First-principles data

Calculations on Ga₂Ni₃As (Pnma, orthorhombic) with DFT-r2SCAN yield a bulk modulus of 141 GPa.
With DFT-r2SCAN, we obtain for Zn6VO4(PO4)3 (P1) a bulk modulus of 35 GPa.
With DFT-r2SCAN, we obtain for NiNb₈ (I4/mmm, tetragonal) a bulk modulus of 181 GPa.
With DFT-r2SCAN, we obtain for PdMn₂₂B₆ (Fm3̄m, cubic) a bulk modulus of 105 GPa.
Calculations on Fe₂Pr₅B₆ (R3̄m, rhombohedral) with DFT-r2SCAN yield a bulk modulus of 64 GPa.
Calculations on Ba₆Si₂OS (R3̄, rhombohedral) with r2SCAN+rVV10 yield a bulk modulus of 35 GPa.
With DFT-PBEsol, we obtain for TiNbMoZn (P4mm) a bulk modulus of 167 GPa.
With DFT-PBEsol, we obtain for SnAu₂Ag₂ (Cm, monoclinic) a bulk modulus of 120 GPa.
With DFT-r2SCAN, we obtain for Sn₄PdSc (I4/mcm, tetragonal) a bulk modulus of 74 GPa.
With DFT-r2SCAN, we obtain for Ag₂CaO₄ (I4₁/a, tetragonal) a bulk modulus of 111 GPa.
Calculations on L21 InCu₂Lu with DFT-r2SCAN yield a bulk modulus of 102 GPa.
Calculations on Ir₇Zr (Fm3̄m, cubic) with GFN1-xTB (tight binding) yield a bulk modulus of 173 GPa.
Calculations on Zn₂PtMgLa (Imm2, orthorhombic) with DFT-r2SCAN yield a bulk modulus of 76 GPa.
Calculations on CdBiO₂Cl (P2₁/m, monoclinic) with r2SCAN+rVV10 yield a bulk modulus of 58 GPa.
Calculations on ordered Ta₀.₇₅Nb₀.₂₅C (Fmm2, orthorhombic) with PET-OMat-S (machine-learned potential) yield a bulk modulus of 272 GPa.
Calculations on Sn₄Te₂SeS (P2/m, monoclinic) with r2SCAN+rVV10 yield a bulk modulus of 52 GPa.
Calculations on InYCO (R3̄m, rhombohedral) with DFT-PBEsol yield a bulk modulus of 137 GPa.
Calculations on Ga₅RuSc (P4/mmm, tetragonal) with DFT-r2SCAN yield a bulk modulus of 104 GPa.
With r2SCAN+D4, we obtain for MgFe2O4 (Imma) a bulk modulus of 185 GPa. Experimentally, MgFe2O4 (spinel, Fd-3m) has a bulk modulus of 170.5 GPa (300 K, powder XRD equation of state).
With r2SCAN0, we obtain for zircon-type LuPO₄ a bulk modulus of 168 GPa. In experiments on it, the bulk modulus is 184 GPa (powder, high-pressure X-ray diffraction).
With DFT-r2SCAN, we obtain for Pb₂RuMgO₆ (C2/m, monoclinic) (remark: doubtful) a bulk modulus of 141 GPa.
Calculations on Ga₅Ir₄Ru (P4/mmm, tetragonal) with DFT-r2SCAN yield a bulk modulus of 244 GPa.
With DFT-r2SCAN, we obtain for AlMo₂Nb (P4₁22, tetragonal) a bulk modulus of 212 GPa.
With DFT-r2SCAN, we obtain for ZrNb3Fe8 (P-3m1) a bulk modulus of 158 GPa.